Simulation summary

With r²SCAN, we obtain for tetragonal ordered BeTe$_{0.75}$Se$_{0.25}$ (space group P$\bar{4}$m2) a 50 K vibrational entropy of 5.2 J/(mol K), a 100 K vibrational entropy of 16.4 J/(mol K), a 200 K vibrational entropy of 35.4 J/(mol K), a 298 K vibrational entropy of 50.6 J/(mol K), a 600 K vibrational entropy of 81.8 J/(mol K) and a 1000 K vibrational entropy of 106.4 J/(mol K).

With r²SCAN, we obtain for Sr2Pt3Ga4Sn (space group P-4m2) an E$_{hull}$ of 38 meV atom⁻¹, a cohesive energy (E$_{coh}$) of 4.33 eV atom⁻¹, a density of states at the Fermi energy of 0.46 per eV per atom, a γ$_{band}$ of 10.9 mJ/(mol K²), a mass per unit volume of 9.30 g/cm^3 and a formation energy with SOC of -0.786 eV atom⁻¹.

Calculations on rhombohedral MoPt$_{3}$ (space group R$\bar{3}$m) with PBEsol+DMFT yield a coefficient of the T-linear term in the electronic heat capacity of 8.984 mJ/(mol K²).

Calculations on tetragonal SrCrPO$_{2}$ (space group P4/mmm) (at p = 4 GPa) with PBEsol+DMFT yield a coefficient of the T-linear term in the electronic heat capacity of 31.075 mJ/(mol K²).

With r2SCAN, harmonic, at constant volume, we obtain for tetragonal Ag$_{2}$BeSiS$_{4}$ (space group I$\bar{4}$) a molar heat capacity at constant volume at 298 K (harmonic, r²SCAN) of 169.6 J/(mol K).

Calculations on monoclinic Co$_{2}$Ni$_{3}$Rh (space group C2/m) with r²SCAN yield an E$_{hull}$ of 40 meV atom⁻¹, a cohesive energy (E$_{coh}$) of 4.79 eV atom⁻¹, a density of states at the Fermi energy of 0.93 per eV per atom, a γ$_{band}$ of 13.20 mJ/(mol K²) and a mass per unit volume of 9.74 g/cm^3.

With r²SCAN, we obtain for orthorhombic TaRuP (space group Pnma) an E$_{hull}$ of 0.0 meV atom⁻¹, a cohesive energy (E$_{coh}$) of 6.72 eV atom⁻¹, a density of states at the Fermi energy of 0.20 per eV per atom, a γ$_{band}$ of 1.41 mJ/(mol K²), a mass per unit volume of 12.42 g/cm^3 and a formation energy with SOC of -0.842 eV atom⁻¹.

Calculations on rhombohedral Sb$_{4}$Te$_{2}$S (space group R$\bar{3}$m) with r2SCAN+rVV10 yield an E$_{hull}$ of 15 meV atom⁻¹, a cohesive energy (E$_{coh}$) of 2.88 eV atom⁻¹, a density of states at the Fermi energy of 0.009 per eV per atom, a γ$_{band}$ of 0.14 mJ/(mol K²), a mass per unit volume of 6.04 g/cm^3 and a formation energy with SOC of -0.117 eV atom⁻¹.

With r2SCAN+rVV10, we obtain for monoclinic RbAuBr$_{2}$Cl$_{2}$ (space group C2/c) a 50 K vibrational entropy of 60.0 J/(mol K), a 100 K vibrational entropy of 125.4 J/(mol K), a 200 K vibrational entropy of 212.4 J/(mol K), a 298 K vibrational entropy of 268.2 J/(mol K), a 600 K vibrational entropy of 370.2 J/(mol K) and a 1000 K vibrational entropy of 446.4 J/(mol K).

With r²SCAN, we obtain for tetragonal Y$_{3}$Mg$_{2}$ (space group P4/mmm) an E$_{hull}$ of 8 meV atom⁻¹, a cohesive energy (E$_{coh}$) of 3.24 eV atom⁻¹, a density of states at the Fermi energy of 0.96 per eV per atom, a γ$_{band}$ of 11.25 mJ/(mol K²) and a mass per unit volume of 3.61 g/cm^3.

Calculations on monoclinic RhIrP$_{6}$ (space group C2/m) with r²SCAN yield an E$_{hull}$ of 0.0 meV atom⁻¹, a cohesive energy (E$_{coh}$) of 4.82 eV atom⁻¹, a density of states at the Fermi energy of 0.013 per eV per atom, a γ$_{band}$ of 0.24 mJ/(mol K²), a mass per unit volume of 6.16 g/cm^3 and a formation energy with SOC of -0.703 eV atom⁻¹.

Calculations on tetragonal HfAu (space group P4/nmm) with PET-OMAD-S (machine-learned potential) yield a lowest zone-centre optic mode frequency (negative when imaginary) of 95.03 cm⁻¹, a mean linear thermal expansivity at 300 K of 9.411 ppm/K, a mean Gruneisen parameter ⟨γ⟩ (300 K) of 1.886, a heat capacity at constant pressure (300 K) of 49.46 J/(mol K) and an entropy (298.15 K) of 85.40 J/(mol K).

With r²SCAN, we obtain for monoclinic YZrNi$_{2}$ (space group P2$_{1}$/m) an E$_{hull}$ of 7 meV atom⁻¹, a cohesive energy (E$_{coh}$) of 5.19 eV atom⁻¹, a density of states at the Fermi energy of 0.68 per eV per atom, a γ$_{band}$ of 6.40 mJ/(mol K²) and a mass per unit volume of 6.78 g/cm^3.

Calculations on rhombohedral SmSI (space group R$\bar{3}$m) with r2SCAN+rVV10 yield an isochoric molar heat capacity at 50 K of 32.7 J/(mol K), an isochoric molar heat capacity at 100 K of 52.5 J/(mol K), an isochoric molar heat capacity at 200 K of 66.9 J/(mol K), an isochoric molar heat capacity at 298 K of 70.8 J/(mol K), an isochoric molar heat capacity at 600 K of 73.8 J/(mol K) and an isochoric molar heat capacity at 1000 K of 74.4 J/(mol K).

With r²SCAN, we obtain for Pt2Ga3 with Au on 4 of 8 Pt sites and Al on 6 of 12 Ga sites (remark: it fails the test of stability) a relative formation volume ΔV$_{f}$/V$_{elements}$ of -0.234 %, a Δ$_{f}$H of -0.548 eV/atom and an energy above competing phases of 0.10 eV/atom.

With PBEsol+DMFT, we obtain for tetragonal YNiSi (space group P4/nmm) a coefficient of the T-linear term in the electronic heat capacity of 7.665 mJ/(mol K²).

Calculations on rhombohedral Ag$_{6}$RhF$_{12}$ (space group R$\bar{3}$) with r²SCAN yield an isochoric molar heat capacity at 50 K of 148 J/(mol K), an isochoric molar heat capacity at 100 K of 276 J/(mol K), an isochoric molar heat capacity at 200 K of 388 J/(mol K), an isochoric molar heat capacity at 298 K of 428 J/(mol K), an isochoric molar heat capacity at 600 K of 462 J/(mol K) and an isochoric molar heat capacity at 1000 K of 469 J/(mol K).

With r2SCAN+U+rVV10, we obtain for orthorhombic Rb$_{2}$CuBr$_{3}$Cl (space group Immm) an E$_{hull}$ of 31 meV atom⁻¹, a density of states at the Fermi energy of 0.14 per eV per atom, a γ$_{band}$ of 2.38 mJ/(mol K²) and a mass per unit volume of 4.02 g/cm^3.

With PBEsol+DMFT, we obtain for monoclinic La$_{2}$Co$_{2}$Ge$_{2}$N (space group C2/m) a coefficient of the T-linear term in the electronic heat capacity of 22.400 mJ/(mol K²).

With PBEsol+DMFT, we obtain for NbS (space group Cmcm) a coefficient of the T-linear term in the electronic heat capacity of 3.484 mJ/(mol K²).

Calculations on Na2MoBr6 (space group R-3) (-4.5% uniaxial strain along [11-20], other dimensions held) with PBEsol+DMFT yield a coefficient of the T-linear term in the electronic heat capacity of 103.41 mJ/(mol K²).

Calculations on monoclinic Au$_{2}$Zn$_{8}$Sn (space group C2/m) with r²SCAN yield an E$_{hull}$ of 136 meV atom⁻¹, a cohesive energy (E$_{coh}$) of 1.98 eV atom⁻¹, a density of states at the Fermi energy of 0.33 per eV per atom, a γ$_{band}$ of 8.6 mJ/(mol K²), a mass per unit volume of 9.17 g/cm^3 and a formation energy with SOC of 0.000 eV atom⁻¹.

Calculations on monoclinic Y$_{6}$BiAs$_{3}$S$_{2}$ (space group C2/m) with r²SCAN yield an E$_{hull}$ of 50 meV atom⁻¹, a cohesive energy (E$_{coh}$) of 5.29 eV atom⁻¹, a density of states at the Fermi energy of 0.28 per eV per atom, a γ$_{band}$ of 7.8 mJ/(mol K²), a mass per unit volume of 5.78 g/cm^3 and a formation energy with SOC of -1.832 eV atom⁻¹.

Calculations on 3R-NbS$_{2}$ (shear strain of +2.25% between the [11$\bar{2}$0] and [1$\bar{1}$00] directions) with PBEsol+DMFT yield a coefficient of the T-linear term in the electronic heat capacity of 7.536 mJ/(mol K²). Measurements on NbS2 (P63/mmc) find a Sommerfeld coefficient of 18.39 mJ/(mol K²) (below 10 K, from the heat capacity, on a polycrystal).

Calculations on tetragonal Zn$_{2}$SnO$_{4}$ (space group P4$_{1}$22) with r²SCAN yield a 300 K volume of 11.70 Å³ per atom, a ρ(300 K) of 6.36 g/cm^3, a bulk modulus K$_{0}$ in the static approximation of 165 GPa, a bulk modulus B at 0 K of 160 GPa, a bulk modulus B at 300 K of 158 GPa and a C$_{p}$(300 K) of 139.3 J/(mol K). In experiments on Zn2SnO4 (inverse cubic spinel, Fd-3m), the bulk modulus is 150 GPa (300 K, high-pressure synchrotron powder XRD). In experiments on Zn2SnO4 (spinel, Fd-3m), the density is 6.393 g/cm³ (X-ray density).

With GGA-PBEsol, we obtain for rhombohedral BaTiO$_{3}$ an entropy (298.15 K) of 107.45 J/(mol K). As measured, BaTiO3 (P4mm) has a standard entropy of 107.9 J/(mol K) (298 K).

With PBEsol+DMFT, we obtain for a film with its surfaces parallel to the (110) planes of Ti$_{4}$IrCu (≈8-Å-thick layer) a coefficient of the T-linear term in the electronic heat capacity of 16.620 mJ/(mol K²).

Calculations on AgMg2GaSe4 (space group Pmn21) with a learned potential, harmonic, on a structure that the potential relaxed and DFT didn't yield an upper-to-lower edge frequency ratio of the lowest phonon band gap (machine-learning potential, 1 if no gap) of 1.07, a vibrational zero-point energy calculated with a machine learning force field of 31.6 meV atom⁻¹ and a vibrational contribution to the entropy at T = 298 K (ML potential) of 288.8 J/(mol K).

Calculations on orthorhombic Rh$_{2}$Co$_{3}$PtAl$_{2}$ (space group Pmmm) with PBEsol+DMFT yield a coefficient of the T-linear term in the electronic heat capacity of 73.432 mJ/(mol K²).

With r²SCAN, we obtain for tetragonal YNi$_{2}$Ga$_{2}$ (space group P4/nmm) an E$_{hull}$ of 22 meV atom⁻¹, a cohesive energy (E$_{coh}$) of 4.42 eV atom⁻¹, a density of states at the Fermi energy of 0.63 per eV per atom, a γ$_{band}$ of 7.40 mJ/(mol K²) and a mass per unit volume of 7.18 g/cm^3.

With r²SCAN, we obtain for monoclinic La$_{2}$AlGe (space group P2$_{1}$/m) an E$_{hull}$ of 34 meV atom⁻¹, a cohesive energy (E$_{coh}$) of 4.58 eV atom⁻¹, a density of states at the Fermi energy of 0.37 per eV per atom, a γ$_{band}$ of 3.44 mJ/(mol K²) and a mass per unit volume of 5.55 g/cm^3.

Calculations on hexagonal Sc$_{6}$PdBi$_{2}$ (space group P$\bar{6}$2m) with r²SCAN yield an E$_{hull}$ of 23 meV atom⁻¹, a cohesive energy (E$_{coh}$) of 4.29 eV atom⁻¹, a density of states at the Fermi energy of 0.70 per eV per atom, a γ$_{band}$ of 14.85 mJ/(mol K²), a mass per unit volume of 6.23 g/cm^3 and a formation energy with SOC of -0.617 eV atom⁻¹.